Simulation summary

Formula  Space group  Case  Functional  Remark  Result  experiment
Ca2ScNpN4  P2/m  -  DFT-r2SCAN  -  electron band mass 0.42 m₀  -
Ca6MgZn5  Cmmm  -  DFT-r2SCAN  -  modulus of rigidity (G) 22.1 GPa; E 54.6 GPa; ν 0.23; density 3.22 g cm⁻³; bulk modulus (K) 34.1 GPa; elastic anisotropy (universal index) 0.88  -
TlMnMoF6  P-31c  -  r2SCAN+U  -  formation energy per atom -2.65 eV per atom  -
LuB4  P4/mbm  no spin  r2SCAN+rVV10  -  formation energy per atom -0.61 eV per atom  -
LaNiPdSbAs  P4/nmm  -  DFT-r2SCAN  -  modulus of rigidity (G) 43.1 GPa; E 114 GPa; ν 0.33; density 8.38 g cm⁻³; bulk modulus (K) 111 GPa; elastic anisotropy (universal index) 0.02  -
Nb4Ir3Pt  P2/m  at 5 GPa  SG4  -  average DOS within approximately ±0.2 eV of the Fermi level 0.781 states/eV per atom  -
SrCeAsP  R3m  -  r2SCAN+rVV10 shifted to the HSE06 gap  -  computed optical absorption onset relative to Eg 0.43 eV; E_onset (direct absorption, α = 10/μm) 1.68 eV; α at 589 nm (direct transitions only) 43 per μm; η_max of an ideal 0.5 μm thick solar cell (direct transitions only) 21.0 %  -
MgCdSn2P4  I-4  electrons  HSE06+SOC  -  maximum PF/τ at room temperature with a Seebeck coefficient of at least 100 μV/K in magnitude 1.4 ×10¹⁰ W/(m K² s)  -
B3S4Cl  Cmc21  -  DFT-r2SCAN  -  computed Eg 3.05 eV  -
CoPt3  P63/mmc  -  DFT-r2SCAN  -  Co magnetic moment 2.30 Bohr magnetons; Pt magnetic moment 0.36 Bohr magnetons  CoPt3 (Pm-3m): ordered moment = 1.64 μB (for Co, polarized neutron diffraction), ordered moment = 0.26 μB (for Pt, polarized neutron diffraction)
SrMn2Sn2  I4/mmm  -  DFT-HSE06  -  lowest q = 0 optical phonon frequency ν_opt (minus sign if imaginary) 33.84 cm-1  -
NbPd5Al  P4/mmm  neutral Al interstitial, 28-atom cell, from the pure elements  DFT-r2SCAN  -  defect formation enthalpy ΔHf -0.42 eV  -
PaNbVO6  P-31c  -  r2SCAN+U  -  absolute value of the nuclear quadrupole coupling constant of vanadium 0.017 MHz; V NQR frequency ν_NQR (highest line) 0.004 MHz; EFG tensor eigenvalue Vzz for O 2.73 ×10²¹ V/m²; O-site field-gradient asymmetry parameter 0.90; absolute value of the nuclear quadrupole coupling constant of oxygen 1.69 MHz; O NQR frequency ν_NQR (highest line) 0.454 MHz  -
Ta6Nb5Sb  Immm  -  DFT-r2SCAN  -  imaginary dielectric function ε2 (interband only) at 3 eV 17; imaginary dielectric function ε2 (interband only) at 5 eV 17  -
Sc2ZnAl3  Fmmm  -  DFT-r2SCAN  -  Sc 3d PDOS at EF (states/eV/Sc atom) 0.80; Zn 3d PDOS at EF (states/eV/Zn atom) 0.015; Al 3p PDOS at EF (states/eV/Al atom) 0.21  -
KNaTeO3·3H2O  P31c  (10-10) slab, terminated by half a layer of Te2O2, with H beneath, from the bulk band edges  DFT-r2SCAN  -  E_vac − E_VBM 6.08 eV  -
KTlAgCl3  P21/m  -  r2SCAN+rVV10  -  computed Eg 2.81 eV  -
double perovskite Ba2ScTaO6  Fm-3m  -  r2SCAN shifted to the HSE06 gap  -  E_onset (direct absorption, α = 10/μm) 5.35 eV; α at 589 nm (direct transitions only) 0.00 per μm; η_max of an ideal 0.5 μm thick solar cell (direct transitions only) 0.0 %  -
CaY2Ni4Al2  C2/m  -  DFT-r2SCAN  -  elastic stiffness constant C44 56.2 GPa; elastic stiffness constant C55 33.2 GPa; elastic stiffness constant C66 26.7 GPa; elastic stiffness constant C15 -8.7 GPa; elastic stiffness constant C25 5.9 GPa; elastic stiffness constant C35 12.6 GPa  -
CaB3N4H  P21/c  -  DFT-r2SCAN  -  bulk modulus B 83 GPa  -
SnVO(PO4)  P-1  (001) surface, ending in half a plane of SnO over SnO, from the bulk band edges  DFT-HSE06  -  E_vac − E_VBM 4.99 eV  -
Ba2Mg2BiAsH2  P21/m  -  DFT-r2SCAN  doubtful  electron band mass 0.58 m₀  -
hexagonal CsNiF3  P63/mmc  -  r2SCAN+U  -  Curie-Weiss temperature θCW 23 K  Curie-Weiss temperature = 22 K
VW8  I4/mmm  -  DFT-r2SCAN  -  Drude plasma energy ħΩ_p 6.75 eV; rms Fermi velocity ⟨v_F²⟩^(1/2) 8.71 ×10⁵ m/s; interconnect figure of merit ρλ 9.90 ×10⁻¹⁶ Ω m²; min. plasma freq. 6.69 eV; max. plasma freq. 6.87 eV; best-axis ρλ 9.52 ×10⁻¹⁶ Ω m²  -